DFT results

| Compound | Symmetry | Case | lab value | Theory | Remark | Result |
|---|---|---|---|---|---|---|
| Sn4SbAs2 | I-42m | - | - | r²SCAN | - | atomic volume 30.6 Å^3/atom |
| Ca3SnO4 | P21/c | - | - | r²SCAN | - | theoretical min. direct gap 2.92 eV |
| RbBeP | Pnma | - | - | r2SCAN+rVV10 | - | modulus of rigidity (G) 17 GPa; Young's modulus 43 GPa |
| CaYIr3Rh | R3m | - | - | WC | - | density of electronic states g(E) within roughly 0.4 eV on either side of the Fermi level 0.787 states/eV per atom |
| Mg2SeS | R-3m | Li on Mg's site, in the growth that favours it most | - | r2SCAN with HSE06 band edges | further charges may be stable | formation energy with the Fermi level at midgap -0.38 eV |
| ScZrV2Sb2 | I4mm | - | - | r²SCAN | without LO-TO splitting | highest optical phonon frequency at Γ 286 cm-1 |
| SrV2O5 | Pmmn | - | - | Boltzmann equation in r2SCAN+U | without scattering by spins | lattice thermal conductivity anisotropy κ_max/κ_min at 300 K (r2SCAN+U) 2.19; smallest eigenvalue of the κ_lat tensor (r2SCAN+U, T = 300 K) 4.57 W m-1 K-1; κl,avg (300 K, phonon BTE, r2SCAN+U) 7.23 W m-1 K-1 |
| C13H16Ru | P212121 | at 8 GPa | - | HSE06+D3 | - | effective mass of electrons 3.71 mₑ |
| Si2(CN2)N2 | Aea2 | Al substituting for C | - | DD-RSH-CAM | - | ε(0/+) − Ev 2.42 eV; Ec − ε(0/+) 5.05 eV; ε(−/0) − Ev 3.14 eV; Ec − ε(−/0) 4.32 eV |
| Zr2Ni2AlSb | I-42d | - | - | PET-OMat-S (machine-learned potential) | - | heat of formation -0.68 eV per atom |
| Ni4Ir3Zn | C2/m | - | - | r²SCAN | - | ħω_p 4.66 eV; r.m.s. Fermi speed 3.43 ×10⁵ m/s; λ × ρ0 8.67 ×10⁻¹⁶ Ω m²; ħω_p,min 3.63 eV; ωp,max 5.65 eV; ρλ along the most favorable axis 6.14 ×10⁻¹⁶ Ω m² |
| ordered In0.5Ga0.5F3 | P-31c | - | - | r²SCAN | - | electron Fröhlich parameter αe 3.33; electron-polaron binding energy Eb 173 meV; effective mass of the electron polaron 1.0 mₑ; hole polaron coupling constant (Froehlich alpha) 10.6; effective longitudinal optical phonon frequency 50 meV |
| Ca(111) on W2C(111) (ζ-Fe2N structure) | - | - | - | r2SCAN+rVV10 | - | work of separation 2.43 J/m²; W_adh (upper limit 2 × metal surface energy) 1.12 J/m²; wetting angle 0 degrees; interface spacing 1.81 Å |
| KZnMnCl5 | C2/c | - | - | r2SCAN+U+rVV10 | - | mh* (3° from c) 2.7 mₑ; hole mass 3° off the bc-plane normal 29 mₑ |
| W3Te2Se4 | P-6m2 | Se-on-W antisite defect, Wyck. 1a, frac. coords. 0 0 0, most defect-favoring growth limit | - | r2SCAN+rVV10 with HSE06 band edges | - | formation energy with the Fermi level at midgap 3.80 eV |
| hexagonal Laves phase GdRu2 | - | - | formation enthalpy -65.1 kJ/mol (powder, direct synthesis calorimetry) | optB86b-vdW | - | heat of formation -0.26 eV per atom |